First-principles data

NiSnTe (space group Pmn21); HSE06; calculated band-gap energy (incl. SOC): 0.00 eV
Hf3Si2 (space group P4/mbm); r2SCAN0; enthalpy of formation: -0.90 eV atom⁻¹
Fd-3m LaRh2(111) on R-3m MgAl2Se4(0001); r2SCAN+rVV10; shortest distance across the interface: 2.45 Å; interface dipole Δ: -0.28 eV
SnPtS$_{2}$Te$_{2}$ (space group P3m1); r2SCAN+rVV10 (remark: doubtful: it relaxed to a cell whose proportions differ from the given one's by over 8%); lowest zone-center optical phonon frequency (negative if imaginary): 24.79 cm-1
monolayer PdSe2 on Pt(110); r2SCAN+rVV10 with HSE06 band edges (remark: this method failed a lab check: a barrier's change between two contacts, against spectra); n-type Schottky barrier height: 0.978 eV; p-type Schottky barrier height: 1.267 eV
CaZnGe (space group P63/mmc), electrons; HSE06+SOC; Seebeck coefficient α for a doping density of 1e+18/cm³ at 900 K: -29 μV/K; Seebeck coefficient α for a doping density of 1e+19/cm³ at 900 K: -33 μV/K; Seebeck coefficient α for a doping density of 1e+20/cm³ at 900 K: -69 μV/K; Seebeck coefficient α for a doping density of 1e+21/cm³ at 900 K: -145 μV/K
CuGeTe4 (space group C2/m); r2SCAN+rVV10; barycentre of the filled part of the Te 5s band referenced to the Fermi energy: -11.45 eV; number of 5p electrons per tellurium atom in filled states: 4.1; barycentre of the filled part of the Te 5p band referenced to the Fermi energy: -3.23 eV
Pm-3m LaAlO3(110) on P-4m2 CdZnTe2(100) [zincblende (110)]; r2SCAN+rVV10; W$_{sep}$: 0.41 J m⁻²; shortest distance across the interface: 2.24 Å; interface dipole Δ: -0.66 eV
MgIn$_{2}$Se$_{4}$ (space group P$\bar{4}$2m); HSE06 (remark: without LO-TO splitting); top zone-centre optical mode: 287 cm-1
Sr$_{5}$Al$_{9}$(0001) (space group R$\bar{3}$m), top layer Sr, then Al; r2SCAN; electron work function: 2.26 eV
PrAuO$_{3}$ (space group R$\bar{3}$c), lattice fixed to that of PrCuO$_{3}$; HSE06; calculated band gap: 0.00 eV
NaGeVS$_{3}$ (space group P2$_{1}$/m); HSE06; calculated band gap: 1.04 eV
La2Y3S4 (space group C2/m); r2SCAN; number of 5d electrons per lanthanum atom in filled states: 2.2; barycentre of the filled part of the La 5d band referenced to the Fermi energy: -2.22 eV; number of 4f electrons per lanthanum atom in filled states: 0.2; barycentre of the filled part of the La 4f band referenced to the Fermi energy: -2.15 eV; number of 4d electrons per yttrium atom in filled states: 2.1; number of 3p electrons per sulfur atom in filled states: 4.6
amorphous Zn43In33Sn24 oxide; r2SCAN+rVV10 (remark: a learned potential made the glass); mass density ρ$_{m}$: 6.337 g/cm³; modulus of elasticity in tension: 104 GPa; mean coordination of the cations: 5.07; average bond distance: 2.068 Å; energy of formation ΔE$_{f}$: -1.68 eV atom⁻¹
ScNb2Pt9 (space group P4/mmm); r2SCAN; optical reflectivity R at 450 nm: 61 %; optical reflectivity R at 550 nm: 59 %; optical reflectivity R at 633 nm: 58 %; optical reflectivity R at 650 nm: 57 %
film of Pd$_{3}$P$_{2}$S$_{8}$(0001) on SrZnO$_{2}$(001); r2SCAN+rVV10; W$_{sep}$: 0.244 J m⁻²; shortest distance across the interface: 3.03 Å; interface dipole Δ: -0.428 eV
MgPdF$_{6}$ (space group P$\bar{3}$1c), electron transport; HSE06+SOC; Seebeck coefficient α for a doping density of 1e+18/cm³ at 600 K: -828 μV/K; Seebeck coefficient α for a doping density of 1e+19/cm³ at 600 K: -630 μV/K; Seebeck coefficient α for a doping density of 1e+20/cm³ at 600 K: -432 μV/K; Seebeck coefficient α for a doping density of 1e+21/cm³ at 600 K: -236 μV/K
AgInGeSe$_{4}$ (space group I$\bar{4}$), 300 K; r2SCAN+rVV10; cutoff frequency for 50% of the phonon heat transport in 100 nm grains: 31 cm-1; cutoff frequency for 90% of the phonon heat transport in 100 nm grains: 62 cm-1
TiNiPt2 (space group P4/mmm); r2SCAN; maximum ρλ over the transport axes: 50.1 ×10⁻¹⁶ Ω m²
Au$_{4}$Cd$_{3}$Zn (space group Cmmm); r2SCAN; spin polarization of the current (negative for minority spin): 0.00 %; min. plasma freq. over all directions: 7.88 eV; largest principal plasma frequency: 7.96 eV; ρλ product: 10.8 10⁻¹⁶ Ω m²; minimum ρλ over the transport axes: 10.4 10⁻¹⁶ Ω m²; ρ × λ (worst-case axis): 11.2 10⁻¹⁶ Ω m²
Rb2TcBr5Cl (space group I4mm); r2SCAN+rVV10; max. atomic-sphere spin moment m$_{s}$: 2.08 Bohr magnetons
Al$_{2}$TeSe$_{2}$ (space group I4$_{1}$md), 600 K; r2SCAN+rVV10; κ$_{ph}$ ∥ a: 1.7 W m⁻¹ K⁻¹; phonon thermal conductivity along b: 1.7 W m⁻¹ K⁻¹; lattice part of the thermal conductivity along c: 1.9 W m⁻¹ K⁻¹
film of CeO$_{2}$(110) on Sc$_{2}$S$_{3}$(001); r2SCAN+rVV10; W$_{sep}$: 1.08 J m⁻²; shortest distance across the interface: 2.00 Å; interface dipole Δ: -1.96 eV
Na3Fe(SO4)3 (space group R-3); r2SCAN+U; electric field gradient (EFG) V$_{zz}$ at sodium nuclei: 0.75 ×10²¹ V/m²; asymmetry parameter of the electric field gradient at Na: 0.39; abs(C$_{Q}$) for Na: 1.89 MHz; highest Na NQR frequency: 0.967 MHz; electric field gradient (EFG) V$_{zz}$ at sulfur nuclei: -3.03 ×10²¹ V/m²; asymmetry parameter of the electric field gradient at S: 0.95
ZrPdP (space group P-62m); r2SCAN; number of 4d electrons per zirconium atom in filled states: 3.2; barycentre of the filled part of the Zr 4d band referenced to the Fermi energy: -3.06 eV; number of 4d electrons per palladium atom in filled states: 9.1; barycentre of the filled part of the Pd 4d band referenced to the Fermi energy: -4.28 eV; number of 3p electrons per phosphorus atom in filled states: 3.7; barycentre of the filled part of the P 3p band referenced to the Fermi energy: -4.89 eV
FePd6Sb (space group P4/mmm), +1.5% biaxial strain in the (001) plane; r2SCAN; magnetization M: 0.59 μB per atom
Ga$_{2}$Al$_{3}$N$_{5}$ (space group Imm2); r2SCAN+rVV10; calculated min. direct gap: 3.383 eV [measured: Ga2Al3N5 (alloy, P63mc): band gap = 5.0 eV (film, 10 K, band-edge photoluminescence peak)]
Sc$_{2}$GaN$_{3}$ (space group Pmmm), lattice fixed to that of Sc$_{2}$InN$_{3}$; r2SCAN; calculated min. direct gap: 0.933 eV
La$_{4}$PtSe$_{2}$S (space group P2/m); r2SCAN+rVV10; number of 5d electrons per lanthanum atom in filled states: 2.1; barycentre of the filled part of the La 5d band referenced to the Fermi energy: -2.90 eV; number of 4f electrons per lanthanum atom in filled states: 0.2; barycentre of the filled part of the La 4f band referenced to the Fermi energy: -2.76 eV; number of 5d electrons per platinum atom in filled states: 8.9; barycentre of the filled part of the Pt 5d band referenced to the Fermi energy: -3.64 eV
Ti$_{3}$NbSb (space group P$\bar{1}$); r2SCAN; elastic modulus c$_{44}$: 61.6 GPa; elastic modulus c$_{55}$: 58.8 GPa; elastic modulus c$_{66}$: 36.6 GPa; elastic modulus c$_{14}$: 15.9 GPa; elastic modulus c$_{15}$: 13.6 GPa; elastic modulus c$_{16}$: -13.0 GPa
Y2TeO6 (space group P21/c); r2SCAN; effective hole mass 19° away from the [101] direction: 4.5 mₑ; m$_{h}$* along b: 5.2 mₑ; effective hole mass 14° away from the [10$\bar{1}$] direction: 19 mₑ
Ga$_{4}$Al$_{2}$PAs$_{5}$ (space group Pm), neutral aluminum vacancy defect (site 2 of 2), 24-atom simulation cell; HSE06; calculated maximum gap around the Fermi energy: 0.963 eV; calculated ε(lowest unoccupied) − ε(highest occupied): 0.000 eV